DFT results

Mg3HfCu8 (R3m)
functional: r2SCAN meta-GGA
volume: 14.1 Å³/atom

TaBi₂ (Pnma)
functional: PET-OMat-S (machine-learned potential)
volume: 25.1 Å³/atom

PbSn₂Te₃ (Immm)
functional: DFT-LDA
volume: 31.2 Å³/atom

rutile SnO2 (P42/mnm), -1.5% biaxial strain in the (100) plane
functional: DFT (PBEsol)
volume: 12.1 Å³/atom
measured: unstrained SnO2 (P42/mnm): volume 11.92 Å³/atom (diffraction)